crystal  symmetry  system  experiment  theory  remark  cell volume per atom [A^3/atom]
monoclinic Nb9Fe2Ru  C2/m  biaxially strained by +1% in the (001) plane  -  r2SCAN+SOC  -  16.4
orthorhombic RbLuMgSe3  Cmcm  -  -  r2SCAN+rVV10  -  28.4
orthorhombic Ca3RuInP4  Cmc21  -  -  DFT (r2SCAN)  -  21.7
monoclinic ordered Ba0.25Sr0.75PtTe  C2/m  uniaxial strain ε = -1% along [010]  -  DFT (r2SCAN)  -  27.2
monoclinic K2YBiTe4  P2/m  -  -  DFT-PBEsol  -  35.2
tetragonal SrIr2SnSb  P4/nmm  -  -  MACE-MPA-0 (machine-learned potential)  -  22.3
orthorhombic Ag5Cu3  Pmm2  -  -  DFT (r2SCAN)  -  15.2
triclinic BaAg2SnSe3Te  P1  -  -  DFT (r2SCAN)  -  30.1
tetragonal Pt2CuGa  P4/mmm  -  -  PET-OMat-S (machine-learned potential)  -  14.4
Cs2TeI6  Fm-3m  -  -  r2SCAN+D3  -  45.0
NiPtO4  P4122  -  -  r2SCAN+U  -  11.8
monoclinic K3Pr2PmO6  C2/m  -  -  DFT (r2SCAN)  -  17.9
tetragonal ZrPt2Ni  P4/mmm  -  -  DFT (LDA)  -  14.6
tetragonal V4MnAl  P4/mmm  -  -  DFT-PBEsol  -  12.8
tetragonal Au2CdI4  I-42m  -  -  hybrid DFT (HSE06)  -  38.1
monoclinic C12H10N2NiO4  C2/c  -  -  r2SCAN+rVV10  -  10.9
hexagonal Ba2CuZnGe2  P-6m2  -  -  optB88-vdW  -  28.0
SP2O6F2  P-3  -  -  HSE06+D3  -  12.4
monoclinic AgScI4  P2/m  -  -  r2SCAN+rVV10  -  34.9
orthorhombic KCdSn  Imm2  -  -  DFT (r2SCAN)  -  30.9
ZrTi2Ni6  P-1  -  -  DFT (r2SCAN)  -  12.8
orthorhombic LiSb3O4Br2  Amm2  -  -  DFT (r2SCAN)  -  17.6
orthorhombic Mn4Co2Po  Cmcm  -  -  DFT (r2SCAN)  -  17.2
CsRbAgF4  Cmcm  -  -  DFT (r2SCAN)  -  20.0
orthorhombic Cd2(SeO3)F2  Pnma  -  volume 14.76 Å³/atom (153 K, diffraction)  DFT (r2SCAN)  -  15.0
Zn3ZrO5  Pc  no spin  -  DFT (r2SCAN)  -  11.6
ScInTe3  C2/m  -  -  HSEsol  -  32.3
trigonal K3Li2ScF9  P-3m1  -  -  DFT (r2SCAN)  -  13.1
rhombohedral Ga3Al2N4P  R3m  biaxially strained by +1% in the (10-10) plane  -  DFT (r2SCAN)  -  12.7
orthorhombic Mn6Pd5Ni  Immm  -  -  DFT-PBEsol  not the ground state  14.0
triclinic C18H24CuN12O10V2  P-1  -  -  r2SCAN+rVV10  -  9.9
hexagonal MnNiAl  P63/mmc  -  -  DFT (r2SCAN)  -  12.9